Q: What does PBEsol give for BaCaTi2O6 (Pmm2) (-2.4% biaxial strain in the (100) plane)?
A: The mean atomic volume is 11.7 Å^3/atom.

Q: What does r²SCAN give for kesterite Ag2ZnGeS4 (remark: signs depend on the cell's orientation)?
A: The electronic part of the linear electro-optic coefficient r41 is -1.98 pm/V, the electronic part of the linear electro-optic coefficient r63 is -1.89 pm/V, the electronic part of the linear electro-optic coefficient r51 is -0.07 pm/V and the electronic part of the linear electro-optic coefficient r13 is -0.07 pm/V.

Q: What does rVV10 give for VPt2SSe5 (P3m1) (ferromagnetic order)?
A: The net magnetization is 0.14 Bohr magnetons per atom.

Task: estimate the r²SCAN result for TlPbRhF6 (P-31c).
Answer: ab-plane hole mass 14 m_0 and c-axis hole effective mass 8.4 m_0

Q: What does r²SCAN+rVV10 give for C8H20I4N2Pb (P21/c)?
A: The theoretical direct band gap is 2.43 eV and the theoretical band gap including spin-orbit coupling is 1.52 eV.

Task: estimate the r²SCAN result for Ac2AuIrO8 (P-1).
Answer: energy above hull (E_hull) 60 meV/atom, cohesive energy per atom 5.22 eV per atom, ρ_calc 9.39 g/cc and heat of formation with spin-orbit effects included -1.874 eV per atom

Task: estimate the r²SCAN result for RaLaEuZnO5 (Fmmm).
Answer: energy above hull (E_hull) 23 meV/atom, cohesive energy per atom 5.43 eV per atom, ρ_calc 8.07 g/cc and heat of formation with spin-orbit effects included -2.856 eV per atom

Q: What does r²SCAN give for HfTiInC (P-6m2)?
A: The average atomic basin volume of hafnium from Bader analysis is 14.0 Å3, the average atomic basin volume of titanium from Bader analysis is 10.4 Å3, the average atomic basin volume of indium from Bader analysis is 26.8 Å3 and the average atomic basin volume of carbon from Bader analysis is 14.0 Å3.

Q: What does r²SCAN give for Cs3Pm(PO4)2 (P-3m1)?
A: The ab-plane hole mass is 9.6 m_0 and the c-axis hole effective mass is 5.4 m_0.

Q: What does r²SCAN give for TiTaFe2 (P4/mmm)?
A: The DOS(EF) (with SOC) is 0.55 per eV per atom and the cohesive energy Ec including the spin-orbit interaction is 5.48 eV per atom.

Q: What does r²SCAN+rVV10 give for AuAlTe2 (Cc)?
A: The effective mass of electrons at an angle of 2° to the normal of the ab plane is 0.22 m_0, the electron mass parallel to the b-axis is 0.92 m_0 and the me* (2° from [100]) is 0.96 m_0.

Task: estimate the r²SCAN result for ScZr5Ru4 (P4/mmm).
Answer: D(EF) 0.45 per eV per atom

Task: estimate the r²SCAN+rVV10 result for bismuth(III) sulfide (R-3m) (evaluated at temperature T = 300 K).
Answer: intragrain lattice thermal conductivity along a for a grain size of 100 nm 2.6 W/(m K), intragranular κ_lat along the b axis (grain size 100 nm) 2.6 W/(m K) and c-axis κph within one 100 nm crystallite 0.56 W/(m K)

Q: What does r²SCAN+rVV10 give for Fm-3m Ar(100) on top of P21/c TaON(100)?
A: The work of separation per unit area is 0.183 J/m^2, the minimum distance across the interface d_min is 3.30 Å and the potential step due to the interface dipole is -0.398 eV.

Task: estimate the r²SCAN result for Ta3CrAl2C2 (P3m1) (+3% biaxial strain parallel to (0001)).
Answer: lattice constant a 3.127 Å, lattice constant c 13.19 Å, ρ_calc 10.00 g/cc, avg. NN distance rNN 2.287 Å, shortest Cr–X distance (X in the first shell) 2.024 Å and maximum distance from Cr to its first-shell neighbors 2.024 Å

Q: What does r²SCAN with HSE06 band edges give for F replacing S in CdGaPS (R3m) (remark: further charges may be stable)?
A: The E_ZPL (hole capture, initial charge -1) is 1.41 eV, the Franck-Condon shift dFC for capture of a hole by a center of charge -1 is 0.41 eV, the avg. phonon energy (h⁺ capture at q = -1) is 24 meV, the lower bound on the electron–phonon coupling strength (Huang–Rhys S) for hole capture at defect charge -1 is 17.4, the classical hole capture barrier (q = -1) is 0.60 eV and the peak photon energy emitted if hole capture by the -1 charge state is radiative is 1.00 eV.

Q: What does HSE06 give for a (001)-oriented surface of Ag2CuFeF7 (C2/c) (half a plane of F termination above F and F, from the bulk band edges)?
A: The CBM depth below vacuum is 4.78 eV.

Task: estimate the r²SCAN result for Nd2Co2Al (Immm).
Answer: 11 component of the elastic stiffness tensor in Voigt notation 119 GPa, 12 component of the elastic stiffness tensor in Voigt notation 59.0 GPa, 13 component of the elastic stiffness tensor in Voigt notation 47.6 GPa, 22 component of the elastic stiffness tensor in Voigt notation 114 GPa, 23 component of the elastic stiffness tensor in Voigt notation 56.8 GPa and 33 component of the elastic stiffness tensor in Voigt notation 97.7 GPa

Task: estimate the r²SCAN+U result for SrLa2Mn2O7 (I4/mmm).
Answer: absolute value of eQV_zz/h at the lanthanum nucleus 79.4 MHz, highest La NQR frequency 17.0 MHz, Vzz at the Mn nucleus 1.86 ×10²¹ V/m², Mn-site field-gradient asymmetry parameter 0.00, absolute value of eQV_zz/h at the manganese nucleus 14.9 MHz and highest Mn NQR frequency 4.46 MHz

Q: What does r²SCAN with HSE06 band edges give for C replacing O in rock-salt barium oxide (Fm-3m) (defect formation energy minimized over growth conditions) (remark: further charges may be stable)?
A: The energy of formation for net charge -2 with the electron chemical potential at the VBM is 9.41 eV.

Q: What does r²SCAN give for lenaite (silver iron sulfide)?
A: The mean atomic volume is 20.8 Å^3/atom.
Experiment gives it a volume of 20.04 Å³/atom (diffraction).

Q: What does PBEsol give for BaMgPH (P63mc) (-1% biaxial strain parallel to (0001))?
A: The minimum optical phonon frequency ω_min at the Γ point (imaginary modes negative) is 68.94 1/cm, the direction-averaged optical dielectric constant is 7.141 and the orientationally averaged refractive index in the long-wavelength limit is 2.672.

Task: estimate the HSE06 result for N replacing O in ZrCuSiAs-type LaZnAsO (P4/nmm).
Answer: acceptor level (-/0) above Ev 0.01 eV and acceptor level (-/0) below Ec 1.29 eV

Q: What does r²SCAN give for CoMoAs2 (P63/mmc)?
A: The E_f is -0.28 eV per atom.